Computed values

PBEsol+DMFT predicts that HfMoP (P-62m, #189) (in the HfTiP lattice) has a Sommerfeld constant of 2.892 mJ/(mol K²).

PBEsol+DMFT predicts that Hf2NiSi3 (Fmmm, #69) has a Sommerfeld constant of 2.280 mJ/(mol K²).

PBEsol+DMFT gives ordered Ta0.5Nb0.5Pd (P4/mmm, #123) a Sommerfeld constant of 3.696 mJ/(mol K²).

PBEsol+DMFT predicts that Nb6GaCo (Pm-3, #200) has a Sommerfeld constant of 39.440 mJ/(mol K²).

PBEsol+DMFT gives Cu3Nb2S8 (P-3m1, #164) (in the Pd3Nb2S8 lattice) a Sommerfeld constant of 27.86 mJ/(mol K²).

PBEsol+DMFT gives TlFeSe2 (C2/m) (-3% uniaxial strain along [010]) (remark: not the ground state) a Sommerfeld constant of 9.744 mJ/(mol K²).

When NiSi (Pnma) is measured, the Sommerfeld coefficient is 1.73 mJ/(mol K²). PBEsol+DMFT gives NiSi (Pmmn, #59) a Sommerfeld constant of 1.336 mJ/(mol K²).

PBEsol+DMFT predicts that Sr2HfNiO6 (P4/mmm) has a Sommerfeld constant of 3.96 mJ/(mol K²).

PBEsol+DMFT gives the full-Heusler VCo2Ga (110) surface (4.0 Å thick) a Sommerfeld constant of 18.092 mJ/(mol K²).

PBEsol+DMFT predicts that HfRh2Ga (I4/mmm, #139) has a Sommerfeld constant of 2.508 mJ/(mol K²).

PBEsol+DMFT gives Mn3Co2 (C2/c, #15) a Sommerfeld constant of 25.970 mJ/(mol K²).

PBEsol+DMFT predicts that ZrFeCoSi (P4222, #93) has a Sommerfeld constant of 11.020 mJ/(mol K²).

PBEsol+DMFT gives a (100)-cut slab of NiS2 (thickness of about 9 Å, with substitution of the outermost S by Se) a Sommerfeld constant of 8.760 mJ/(mol K²).

PBEsol+DMFT predicts that VGa (Cmcm, #63) has a Sommerfeld constant of 3.346 mJ/(mol K²).

PBEsol+DMFT gives MgTaCo4Ga2 (P4/mmm, #123) a Sommerfeld constant of 34.552 mJ/(mol K²).

PBEsol+DMFT gives CoTlSi (P21/m, #11) a Sommerfeld constant of 5.199 mJ/(mol K²).

PBEsol+DMFT predicts that Co3Si (Pm-3m, #221) has a Sommerfeld constant of 31.520 mJ/(mol K²).

PBEsol+DMFT predicts that RuN2 (Pnnm) (at 9 GPa) has a Sommerfeld constant of 2.832 mJ/(mol K²).

PBEsol+DMFT gives MnNiZn6 (I4/mmm, #139) (under an applied pressure of 6 GPa) a Sommerfeld constant of 13.144 mJ/(mol K²).

PBEsol+DMFT predicts that Mg2RuPtCu4 (I4/mmm, #139) has a Sommerfeld constant of 17.000 mJ/(mol K²).

PBEsol+DMFT predicts that Hf4PtCo (P4/mmm) has a Sommerfeld constant of 19.512 mJ/(mol K²).

PBEsol+DMFT predicts that Ti2FeIr2PdAl2 (P-4m2, #115) (under biaxial strain of +2% in the (001) plane) has a Sommerfeld constant of 24.560 mJ/(mol K²).

PBEsol+DMFT predicts that MoWB (P4/mbm, #127) has a Sommerfeld constant of 4.977 mJ/(mol K²).

PBEsol+DMFT predicts that La2Fe2P2N (C2/m, #12) has a Sommerfeld constant of 18.312 mJ/(mol K²).